Calculated properties

Zr4BTe4 [C2/m] | DFT (r2SCAN) | 4d-projected local density of states at the Fermi level per eV per zirconium atom 0.52 | 2p-projected local density of states at the Fermi level per eV per boron atom 0.046 | 5s-projected local density of states at the Fermi level per eV per tellurium atom 0.002 | 5p-projected local density of states at the Fermi level per eV per tellurium atom 0.085
Bi$_2$O$_2$Se [I4/mmm] | revPBE+D3 | average volume per atom 18.2 Å^3/atom; vs measured: volume = 18.49 Å³/atom (diffraction)
PtRaO$_3$ [P6$_3$mc] | DFT (r2SCAN) | n(Pt 5d) per atom summed over filled states 7.7 | barycentre of the filled part of the Pt 5d band referenced to the valence band edge E$_v$ -3.88 eV | n(O 2p) per atom summed over filled states 5.0 | barycentre of the filled part of the O 2p band referenced to the valence band edge E$_v$ -3.36 eV
Co$_6$PdMn [P$\bar{6}$m2] | PET-OMat-S (machine-learned potential) | C$_{44}$ 61.86 GPa | highest Γ-point phonon frequency of the simulation cell 268.9 cm^-1 | Poisson's ratio (Hill) 0.290 | polycrystalline P-wave velocity 5.067 km s⁻¹ | polycrystalline transverse sound velocity 2.755 km s⁻¹ | Debye temperature from elastic wave velocities 403.4 K
AlIrFeMn [F$\bar{4}$3m] | r²SCAN + SOC | orbital magnetic moment of iron with spins along [1 $\bar{1}$ 1] 0.020 μ_B | orbital magnetic moment of aluminum with spins along [1 $\bar{1}$ 1] -0.007 μ_B | orbital magnetic moment of manganese with spins along [110] 0.041 μ_B
RhCoY$_2$ [P4/mmm] | DFT (r2SCAN) | ρλ along the worst axis 28.7 ×10⁻¹⁶ Ω m² | charge-current spin polarization P$_j$ 20 %
BeGeN$_2$ [Pna2$_1$], temp. 300 K | DFT (r2SCAN) | κ$_{ph}$ ∥ a 65 W/mK | b-axis lattice thermal conductivity 69 W/mK | κ$_L$ along c 68 W/mK
PdTa$_2$Se$_2$S$_4$ [C2/m] | r²SCAN+rVV10 | E$_{exf}$ per unit area 21.4 meV/Å^2 | layer exfoliation energy (ΔE$_{exf}$) 73 meV atom⁻¹ | work function W of the 2D sheet 5.49 eV | monolayer thickness excluding van der Waals radii 3.96 Å | centre-to-centre layer separation in the crystal 6.08 Å
Fe$_4$ZrY [F$\bar{4}$3m] | r²SCAN + SOC | spin magnetization μ₀M 0.86 T
PdCu5 [Amm2] | DFT (r2SCAN) | Cu–Cu nearest-neighbor distance 2.46 Å | nearest-neighbour bond length d(Pd–Cu) 2.58 Å
SrCsAs [P4/nmm] | LMBJ | calculated smallest direct gap 2.226 eV
ordered ZnSe$_{0.5}$Te$_{0.5}$ [R3m], biaxially strained by +2% in the (0001) plane | DFT (r2SCAN) | average volume per atom 26.3 Å^3/atom
Ca$_3$Sr$_2$P$_4$ [P2$_1$/c] | DFT (r2SCAN) | calculated lowest direct bandgap 1.21 eV
BaSiF$_6$ (11$\bar{2}$0) surface [R$\bar{3}$m], 7.2 Å thick | hybrid DFT (HSE06) | calculated smallest direct gap 9.174 eV
In$_4$RhCoSr$_2$ [Amm2] | DFT (r2SCAN) | nearest-neighbour bond length d(Co–In) 2.76 Å | nearest-neighbour bond length d(Rh–In) 2.76 Å | nearest-neighbour bond length d(Sr–Rh) 3.10 Å | nearest-neighbour bond length d(Sr–Co) 3.14 Å
Mo$_3$V$_2$Nb [C2/m] | DFT (PBEsol) (remark: without LO-TO splitting) | highest phonon wavenumber at q = 0 (without LO–TO splitting) 278 cm^-1